With PBEsol, harmonic, we obtain for KCdP (space group P6₃/mmc, #194) (element: K) a PBEsol first phonon gap edge ratio (upper/lower, 1 if gapless) of 1.65, a harmonic ZPVE at the GGA-PBEsol level of 26.1 meV/atom, a vibrational entropy at 298 K (PBEsol) of 120.0 J/(mol K), a vibrational heat capacity at 298 K from PBEsol harmonic phonon calculations of 71.1 J/(mol K), a PBEsol potassium phonon band center of 105 cm^-1 and a DFT-PBEsol per-axis ⟨u²⟩^(1/2) of K at T = 298 K of 0.149 Å.
With harmonic phonons (r2SCAN+U, with PBEsol+U's Born charges), we obtain for Li₃CrO₂F₂ (space group R-3m, #166) a harmonic isochoric heat capacity at 298 K from r2SCAN with a Hubbard U correction of 153.6 J/(mol K).
With r2SCAN+rVV10, harmonic, at constant volume, we obtain for Li₄NbSe₂Cl₃ (space group R3m, #160) a harmonic vibrational heat capacity at 298 K calculated with r2SCAN of 228 J/(mol K).
Calculations on Ca₂CoMnO₆ (space group R-3, #148) with PBEsol, harmonic yield a PBEsol first phonon gap edge ratio (upper/lower, 1 if gapless) of 1.05, a harmonic ZPVE at the GGA-PBEsol level of 61.7 meV/atom and a vibrational entropy at 298 K (PBEsol) of 198 J/(mol K).
With GGA-PBEsol, we obtain for Ru₂Pt (space group P-3m1, #164) a 298.15 K entropy of 98.16 J/(mol K).
Calculations on HfOs (space group Pm-3m, #221) with a learned potential, quasi-harmonic to first order, at constant pressure, on a structure that the potential relaxed and DFT didn't yield a constant-pressure heat capacity at 300 K from a machine-learning potential of 48.2 J/(mol K).
Calculations on BaMg2P2 (space group I4/mmm) (element: Ba) with r2SCAN, harmonic yield a band-edge frequency ratio f_upper/f_lower of the first phononic bandgap calculated with r2SCAN (1 if no gap exists) of 1, a zero-point energy (r2SCAN) of 39.0 meV/atom, a S_vib(298 K, r2SCAN) of 152.5 J/(mol K), an average vibrational frequency of Ba (r2SCAN) of 62 cm^-1, a mean force constant of Ba (r2SCAN) of 36 N/m and a one-dimensional root-mean-square displacement of barium at 0 K from r2SCAN of 0.0475 Å.
Calculations on Li₅Mg₃ (space group Cmmm, #65) with GGA-PBEsol yield an average linear thermal expansion coefficient at 300 K of 31.68 ppm/°C, a heat-capacity-weighted average of the mode Grüneisen parameters at 300 K of 1.142, a constant-pressure heat capacity (Cp) at 300 K of 188.48 J/(mol K) and a 298.15 K entropy of 218.64 J/(mol K).
Calculations on half-Heusler ScNiSb with GGA-PBEsol yield a lowest optical phonon frequency at Γ (imaginary shown as negative) of 204.6 cm^-1, an average linear thermal expansion coefficient at 300 K of 9.726 ppm/°C, a heat-capacity-weighted average of the mode Grüneisen parameters at 300 K of 1.596, a constant-pressure heat capacity (Cp) at 300 K of 70.65 J/(mol K) and a 298.15 K entropy of 89.82 J/(mol K).
Experiment gives MoC (hexagonal) at ambient pressure a linear thermal expansion coefficient of 5.76 10⁻⁶/K. Experiment gives MoC (phase not stated) at ambient pressure a heat capacity of 8.99 cal/(mol K) (298 K). With PET-OMAD-S (machine-learned potential), we obtain for WC-type MoC (at 5 GPa) a lowest optical phonon frequency at Γ (imaginary shown as negative) of 599.9 cm^-1, an average linear thermal expansion coefficient at 300 K of 4.435 ppm/°C, a basal-plane linear expansion coefficient α_⊥ at 300 K of 4.334 ppm/°C, a linear thermal expansion coefficient parallel to the c axis at 300 K of 4.638 ppm/°C, a heat-capacity-weighted average of the mode Grüneisen parameters at 300 K of 1.565 and a constant-pressure heat capacity (Cp) at 300 K of 35.18 J/(mol K).
Calculations on chalcopyrite-type ZnSnSb₂ (element: Sb) with a learned potential, harmonic, on a structure that the potential relaxed and DFT didn't yield an ω_upper/ω_lower of the lowest phonon gap (MLIP, 1 if none) of 1, a zero-point energy from a machine-learned potential of 24.4 meV/atom, a MLIP vibrational entropy S_vib at 298 K of 163.2 J/(mol K), an average vibrational frequency of Sb from a machine-learning potential of 125 cm^-1 and a one-dimensional root-mean-square displacement of antimony at 298 K (MLIP) of 0.108 Å.
When NbC (Fm-3m) is measured, the linear thermal expansion coefficient is 6.7 10⁻⁶/K (fcc), the heat capacity is 36.8 J/(mol K) (B1) and the standard entropy is 35.1 J/(mol K) (298 K). With PET-OMAD-S (machine-learned potential), we obtain for rock-salt NbC an average linear thermal expansion coefficient at 300 K of 9.148 ppm/°C, a heat-capacity-weighted average of the mode Grüneisen parameters at 300 K of 2.547, a constant-pressure heat capacity (Cp) at 300 K of 38.68 J/(mol K) and a 298.15 K entropy of 41.34 J/(mol K).
Calculations on Ru₂AlSb (space group Fm-3m, #225) (element: Sb) with PBEsol, harmonic yield a PBEsol first phonon gap edge ratio (upper/lower, 1 if gapless) of 1.13, a harmonic ZPVE at the GGA-PBEsol level of 36.5 meV/atom, a vibrational entropy at 298 K (PBEsol) of 114.8 J/(mol K), a vibrational heat capacity at 298 K from PBEsol harmonic phonon calculations of 92.0 J/(mol K), a PBEsol antimony phonon band center of 169 cm^-1 and a DFT-PBEsol per-axis ⟨u²⟩^(1/2) of Sb at T = 298 K of 0.056 Å.
Calculations on BaCaAu₂Ge₂ (space group P-3m1, #164) with PET-OMat, quasi-harmonic to first order, at constant pressure (on a structure that the potential relaxed and DFT didn't) yield a constant-pressure heat capacity at 300 K from a machine-learning potential of 149.4 J/(mol K).
Calculations on C₃H₄SeS (space group P-1, #2) with a learned potential, harmonic, at constant volume, on a structure that the potential relaxed and DFT didn't yield a MLIP harmonic C_V(298 K) of 105.3 J/(mol K).
With a learned potential, harmonic, on a structure that the potential relaxed and DFT didn't, we obtain for Mg₃ZnSe₄ (space group I-42m, #121) an ω_upper/ω_lower of the lowest phonon gap (MLIP, 1 if none) of 1.08, a zero-point energy from a machine-learned potential of 34.6 meV/atom and a MLIP vibrational entropy S_vib at 298 K of 262.4 J/(mol K).
With GGA-PBEsol, we obtain for InAl2As3 (space group P3m1) a lowest optical phonon frequency at Γ (imaginary shown as negative) of 46.48 cm^-1, an average linear thermal expansion coefficient at 300 K of 3.915 ppm/°C, a basal-plane linear expansion coefficient α_⊥ at 300 K of 3.752 ppm/°C, a linear thermal expansion coefficient parallel to the c axis at 300 K of 4.239 ppm/°C, a heat-capacity-weighted average of the mode Grüneisen parameters at 300 K of 0.504 and a constant-pressure heat capacity (Cp) at 300 K of 136.56 J/(mol K).
With PET-OMAD, anharmonic (SCPH), at 300 K (on a structure that the potential relaxed and DFT didn't), we obtain for CaHf(BO₃)₂ (space group R-3, #148) (temperature: 300) a volume at 300 K from SCPH with a machine-learned potential of 11.21 Å3/atom and a SCPH vibrational entropy S_vib at 300 K (MLIP) of 164 J/(mol K).
With GGA-PBEsol, we obtain for BaGaSiH (space group P3m1) a lowest optical phonon frequency at Γ (imaginary shown as negative) of 116.8 cm^-1, an average linear thermal expansion coefficient at 300 K of 12.34 ppm/°C, a basal-plane linear expansion coefficient α_⊥ at 300 K of 8.934 ppm/°C, a linear thermal expansion coefficient parallel to the c axis at 300 K of 19.14 ppm/°C, a heat-capacity-weighted average of the mode Grüneisen parameters at 300 K of 1.182 and a constant-pressure heat capacity (Cp) at 300 K of 76.40 J/(mol K).
With PBEsol, quasi-harmonic to first order, at constant pressure, with the electrons' part, if any, we obtain for NiGa₅ (space group I4/mcm, #140) an isobaric heat capacity C_p at 300 K (PBEsol) of 149.4 J/(mol K).
In experiments on KCl (Fm-3m), the linear thermal expansion coefficient is 37.1 10⁻⁶/K, the Grüneisen parameter is 1.392 (rock salt, single crystal, 295 K, ultrasonic pulse), the heat capacity is 51.3 J/(mol K) (298 K) and the standard entropy is 82.6 J/(mol K) (298.15 K, evaluated compilation). Calculations on KCl with PET-OMAD-S (machine-learned potential) yield an average linear thermal expansion coefficient at 300 K of 40.68 ppm/°C, a heat-capacity-weighted average of the mode Grüneisen parameters at 300 K of 1.654, a constant-pressure heat capacity (Cp) at 300 K of 51.58 J/(mol K) and a 298.15 K entropy of 84.30 J/(mol K).
Calculations on BeCdZnTe₃ (space group P3m1, #156) with GGA-PBEsol yield a 298.15 K entropy of 233.64 J/(mol K).
Calculations on YPtSb (space group F-43m, #216) with PET-OMAD-S (machine-learned potential) yield an average linear thermal expansion coefficient at 300 K of 9.222 ppm/°C, a heat-capacity-weighted average of the mode Grüneisen parameters at 300 K of 1.704, a constant-pressure heat capacity (Cp) at 300 K of 73.17 J/(mol K) and a 298.15 K entropy of 116.40 J/(mol K).
With PET-OMAD-S (machine-learned potential), we obtain for BaPbW₂O₈ (space group I-4, #82) an average linear thermal expansion coefficient at 300 K of 15.49 ppm/°C, a heat-capacity-weighted average of the mode Grüneisen parameters at 300 K of 1.436, a constant-pressure heat capacity (Cp) at 300 K of 240.5 J/(mol K) and a 298.15 K entropy of 329.5 J/(mol K).
Measurements on Li2O (Fm-3m) at ambient pressure find a linear thermal expansion coefficient of 33.6 10⁻⁶/K (300 to 1280 K, mean linear coefficient), a heat capacity of 54.1 J/(mol K) (298 K) and a standard entropy of 37.6 J/(mol K) (298 K). With GGA-PBEsol, we obtain for Li2O (space group Fm-3m) (at 10 GPa) a lowest optical phonon frequency at Γ (imaginary shown as negative) of 535.7 cm^-1, an average linear thermal expansion coefficient at 300 K of 11.89 ppm/°C, a heat-capacity-weighted average of the mode Grüneisen parameters at 300 K of 1.197, a constant-pressure heat capacity (Cp) at 300 K of 48.42 J/(mol K) and a 298.15 K entropy of 30.21 J/(mol K).
With GGA-PBEsol, we obtain for LaMg₃ (space group Fm-3m, #225) a lowest optical phonon frequency at Γ (imaginary shown as negative) of 167.2 cm^-1, an average linear thermal expansion coefficient at 300 K of 17.71 ppm/°C, a heat-capacity-weighted average of the mode Grüneisen parameters at 300 K of 1.357, a constant-pressure heat capacity (Cp) at 300 K of 98.00 J/(mol K) and a 298.15 K entropy of 139.88 J/(mol K).
When KIO3 (P1) is measured, the heat capacity is 106 J/(mol K) (298 K). With a learned potential, harmonic, at constant volume, on a structure that the potential relaxed and DFT didn't, we obtain for KIO₃ (space group P2₁2₁2₁, #19) a MLIP harmonic C_V(298 K) of 101.0 J/(mol K).
Calculations on NiCu₂Zn (space group P4/mmm, #123) with GGA-PBEsol yield a lowest optical phonon frequency at Γ (imaginary shown as negative) of 168.4 cm^-1, an average linear thermal expansion coefficient at 300 K of 13.53 ppm/°C, a heat-capacity-weighted average of the mode Grüneisen parameters at 300 K of 2.000, a constant-pressure heat capacity (Cp) at 300 K of 96.56 J/(mol K) and a 298.15 K entropy of 122.92 J/(mol K).
Calculations on BaCd2P2 (space group P-3m1) with GGA-PBEsol yield a lowest optical phonon frequency at Γ (imaginary shown as negative) of 68.26 cm^-1, an average linear thermal expansion coefficient at 300 K of 13.18 ppm/°C, a basal-plane linear expansion coefficient α_⊥ at 300 K of 11.19 ppm/°C, a linear thermal expansion coefficient parallel to the c axis at 300 K of 17.16 ppm/°C, a heat-capacity-weighted average of the mode Grüneisen parameters at 300 K of 1.449 and a constant-pressure heat capacity (Cp) at 300 K of 120.10 J/(mol K).
Calculations on RhAl (space group P6₃/mmc, #194) with GGA-PBEsol yield a 298.15 K entropy of 55.00 J/(mol K).
Calculations on Lu₂InH₂ (space group I4/mmm, #139) (element: In) with r2SCAN, harmonic, at constant volume yield a harmonic vibrational heat capacity at 298 K calculated with r2SCAN of 81.0 J/(mol K).
With GGA-PBEsol, we obtain for Co4HfZrSi4 (space group Cmmm) an average linear thermal expansion coefficient at 300 K of 7.447 ppm/°C, a heat-capacity-weighted average of the mode Grüneisen parameters at 300 K of 1.663, a constant-pressure heat capacity (Cp) at 300 K of 217.4 J/(mol K) and a 298.15 K entropy of 231.9 J/(mol K).